First-principles data

Crystal	Space group	Case	lab value	Theory	Remark	Result
copper silver indium sulfide CuAgIn₂S₄	I4̄	-	-	revPBE0	-	computed smallest direct gap 2.051 eV
Zr₃Au₃Cu₂ intermetallic	P6̄2m	-	-	PET-OMAD-S (machine-learned potential)	-	lowest optical phonon at the zone centre (negative if imaginary) 73.93 cm⁻¹
Y2CF2	P-3m1	-	-	r2SCAN meta-GGA	-	computed smallest direct gap 1.603 eV
barium cobalt platinum nitride Ba₂CoPtN	P4/mmm	lattice parameters set to Ca₂CoPtN values	-	WC	-	density of states within about 0.2 eV of the Fermi level 0.355 states/eV per atom
Au₂Pt₇ intermetallic	P3̄1m	-	-	r2SCAN+rVV10	-	volume 15.5 Å³/atom
scandium indium nitride ScIn₂N₃	Cm	-	-	r2SCAN meta-GGA	-	volume 14.1 Å³/atom
Co₅Ir intermetallic	C2/m	(201̄)-oriented surface, terminated by Co₂Ir over Co	-	r2SCAN meta-GGA	-	work function 5.10 eV
AuPS₂	Pm	absolute temperature 600 K	-	r2SCAN+rVV10	-	cubic forces at classical thermal displacements percent of harmonic 24; four phonon percent of heat carrying phonons scattering 23; tunnelling percent of conductivity 2
sodium nickel oxide Na₂NiO₂	Cmc2₁	-	volume 11.84 Å³/atom (diffraction)	r2SCAN+U	-	volume 11.6 Å³/atom
WMnCo2	P4/mmm	-	-	r2SCAN meta-GGA	-	mean Bader basin volume (W) 15.4 Å³; mean Bader basin volume (Mn) 10.9 Å³; mean Bader basin volume (Co) 12.4 Å³
NaZn₂(SeO₃)₂(OH)	Pnma	-	NaZn2(SeO3)2(OH) (orthorhombic): density 4.18 g/cm³ (single crystal, calculated from X-ray cell)	r2SCAN meta-GGA	-	energy above hull 0.0 meV/atom; cohesive energy 3.72 eV/atom; density 4.21 g/cm³
Zr₄CuGa₃ intermetallic	Pmm2	-	-	r2SCAN meta-GGA	-	states at the Fermi level per eV per atom of its element (Zr 4d) 1.37; states at the Fermi level per eV per atom of its element (Cu 3d) 0.28; states at the Fermi level per eV per atom of its element (Ga 4s) 0.011; states at the Fermi level per eV per atom of its element (Ga 4p) 0.27
Mg₆AgIn intermetallic	P6̄m2	-	-	r2SCAN meta-GGA	-	states at the Fermi level per eV per atom of its element (Ag 4d) 0.025; states at the Fermi level per eV per atom of its element (In 5s) 0.081; states at the Fermi level per eV per atom of its element (In 5p) 0.38
BaPd₄Zn₈ intermetallic	I4/mmm	-	-	r2SCAN meta-GGA	-	states at the Fermi level 0.39 per eV per atom
tetragonal palladium sulfide	-	nickel on the palladium site, 2c site (0, 0.5, 0), most favorable growth conditions for this defect	-	r2SCAN with HSE06 band edges	-	formation energy with Fermi level in mid gap 0.07 eV
magnesium beryllium arsenide MgBe₂As₂	P3̄m1	-	-	HSE06 hybrid DFT	-	computed least direct gap 3.15 eV
strontium calcium germanide SrCaGe	Pnma	-	-	r2SCAN meta-GGA	-	electron Frohlich coupling 0.611; electron polaron binding 12 meV; electron polaron mass 0.31 m_e; hole Frohlich coupling 0.848; hole polaron binding 17 meV; mean longitudinal polar phonon 20 meV
manganese gold chloride MnAuCl₄	C2/c	-	-	r2SCAN+U+rVV10	-	electron mass within layers 5.8 m_e; electron density of states mass 8.3 m_e; effective density of conduction states at 300 K 6e+20 per cm³; distance to the next conduction band of its spin 0.00 eV; hole mass 5.6 m_e; hole mass within layers 3.8 m_e
Sc3S2	R-3m	-	-	r2SCAN+rVV10	-	shear modulus 48 GPa; Young's modulus 122 GPa
lanthanum titanium nitride LaTi₂N₃	I4/mmm	-	-	r2SCAN meta-GGA	-	net moment 0.00 μB/atom
Ti₇CuAl₄ intermetallic	Pm	-	-	r2SCAN meta-GGA	-	energy of formation -0.29 eV/atom
ScPtNiSn intermetallic	F4̄3m	(110)-oriented surface, 9.0 Å thick	-	SOGGA	-	work function 3.83 eV
calcium zirconium sulfide Ca₂ZrS₄	Pbam	-	-	r2SCAN meta-GGA	-	elastic constant (C44) 39.8 GPa; elastic constant (C55) 34.6 GPa; elastic constant (C66) 34.3 GPa
protactinium vanadium oxide Pa₂VO₆	Pnnm	-	-	r2SCAN meta-GGA	-	electron density of states mass 14 m_e; effective density of conduction states at 300 K 1.4e+21 per cm³; distance to the next conduction band of its spin 0.00 eV; distance to the conduction bottom of the other spin 0.04 eV; hole mass 12 m_e; hole density of states mass 8.7 m_e
HfZr₂S₃Se₃	Cm	+0.8% isotropic strain within the (001) plane	-	r2SCAN+rVV10	doubtful	mean electron mass 0.66 m_e
MgBeGe₂As₄	I4̄	-	-	PET-OMAD-S (machine-learned potential)	without LO-TO splitting	top optical phonon 486 cm-1
Ti₂Rh₃Ir₃ intermetallic	Pmmm	-	-	r2SCAN meta-GGA	-	electrons per atom (filled shells, Ti 3d) 2.8; band centre from the Fermi level (filled shells, Ti 3d) -2.47 eV; electrons per atom (filled shells, Rh 4d) 8.2; band centre from the Fermi level (filled shells, Rh 4d) -2.92 eV; electrons per atom (filled shells, Ir 5d) 7.9; band centre from the Fermi level (filled shells, Ir 5d) -3.20 eV
ErAu2In	Fm-3m	-	-	r2SCAN meta-GGA	-	nearest neighbours (Au–In) 2.99 Å; nearest neighbours (Er–Au) 2.99 Å
Ta2B on Ge(111)	-	-	-	r2SCAN meta-GGA	-	interface energy 1.35 J/m²
AgAuNb2Se4	P-3m1	-	-	r2SCAN meta-GGA	-	field gradient Vzz (Ag) -18.2 ×10²¹ V/m²; field gradient's asymmetry (Ag) 0.00; field gradient Vzz (Nb) -5.56 ×10²¹ V/m²; field gradient's asymmetry (Nb) 0.00; quadrupole coupling size (Nb) 43.0 MHz; highest NQR line (Nb) 7.17 MHz
MnIr2Zn	Fm-3m	-	-	MACE-MPA-0 (machine-learned potential)	not the ground state	volume 13.8 Å³/atom
ordered Ga₀.₈Al₀.₂P₀.₂As₀.₈	R3m	-2.25% isotropic strain within the (0001) plane	-	r2SCAN meta-GGA	without LO-TO splitting	top optical phonon 444 cm-1